According to r2SCAN, Li2ZnMo2N4 (P3m1) has a net magnetic moment μ of 0.0 μB/atom.

According to rev-vdW-DF2, (HF)3(NO2F) (P1) has a net magnetic moment μ of 0.0 μB/atom.

At the r²SCAN+rVV10 level, Tl2Bi2S (P-3m1) shows a net magnetic moment μ of 0.0 μB/atom.

According to r2SCAN, (NH4)2NaInF6 (Fm-3m) has a net magnetic moment μ of 0.0 μB/atom.

According to r2SCAN, ZrNbCo2H6 (Amm2) has a net magnetic moment μ of 0.0 μB/atom.

At the PBEsol level, TiMoB4 (Immm) shows a net magnetic moment μ of 0.0 μB/atom.

At the r²SCAN+rVV10 level, bismuth oxyiodide (BiOI) (Cmcm) shows a net magnetic moment μ of 0.0 μB/atom.

At the r2SCAN level, Li2CaCu2As2 (R-3m) shows a net magnetic moment μ of 0.0 μB/atom.

According to r2SCAN, cesium nickel bromide (CsNiBr3) (P63/mmc) has a net magnetic moment μ of 0.0 μB/atom.

According to r2SCAN, Sr3HgTa2O9 (P-3m1) has a net magnetic moment μ of 0.0 μB/atom.

At the r²SCAN+D4 level, Ge5H2I2 (P-3m1) shows a net magnetic moment μ of 0.0 μB/atom.

According to r2SCAN, 2H-CuFeO2 (P63/mmc) has a net magnetic moment μ of 0.0 μB/atom. In the lab, CuFeO2 (delafossite, rhombohedral, R-3m) shows a saturation moment per atom of 1.25 μB (powder, in a saturating field, 8 K, pulsed-field magnetization).

At the r²SCAN+rVV10 level, CuGa2Te3I (Cm) shows a net magnetic moment μ of 0.0 μB/atom.

At the r2SCAN level, KCaRh4As4 (Cmmm) shows a net magnetic moment μ of 0.0 μB/atom.

At the r²SCAN+rVV10 level, Pb2SnCl6 (Pnma) shows a net magnetic moment μ of 0.0 μB/atom.

At the r²SCAN+U level, Sr2FeO2(BO3) (P-421m) shows a net magnetic moment μ of 0.0 μB/atom.

According to r²SCAN+U, SrSmFeO4 (I4mm) (remark: 4f moments left out) has a net magnetic moment μ of 0.0 μB/atom.

According to r2SCAN, PrNiO3 (R-3c) (remark: 4f moments left out) has a net magnetic moment μ of 0.2 μB/atom.

According to r2SCAN, zinc metaborate (ZnB2O4) (I-4) has a net magnetic moment μ of 0.0 μB/atom.

According to PBEsol, CaNiZnSi (Cmcm) has a net magnetic moment μ of 0.0 μB/atom.

At the r²SCAN+rVV10 level, Cs2SrH2F2 (I4/mmm) shows a net magnetic moment μ of 0.0 μB/atom.

According to r²SCAN+U, Rb3MoCl6 (R-3) has a net magnetic moment μ of 0.3 μB/atom.

According to PBE, CrSeF (I4/m) has a net magnetic moment μ of 1.0 μB/atom.

According to r2SCAN, Na3P11 (Pbcn) has a net magnetic moment μ of 0.0 μB/atom.

At the r2SCAN level, BeAl2S4 (Fd-3m) shows a net magnetic moment μ of 0.0 μB/atom.

According to r2SCAN, RuO(AsO4) (P4/n) has a net magnetic moment μ of 0.0 μB/atom.

At the r²SCAN+rVV10 level, TiS2I2 (C2/m) shows a net magnetic moment μ of 0.0 μB/atom.

According to r2SCAN, CuSiPS (R3m) has a net magnetic moment μ of 0.0 μB/atom.

At the HSE06+D3 level, copper aluminum disulfide (CuAlS2) (R3m) shows a net magnetic moment μ of 0.0 μB/atom.

At the HSE06 level, Li2MgZnP2 (R3m) shows a net magnetic moment μ of 0.0 μB/atom.

According to r2SCAN, silver thiophosphate (Ag3PS4) (Cm) has a net magnetic moment μ of 0.0 μB/atom.

At the PBE level, PuRuB2 (Pnma) shows a net magnetic moment μ of 1.1 μB/atom.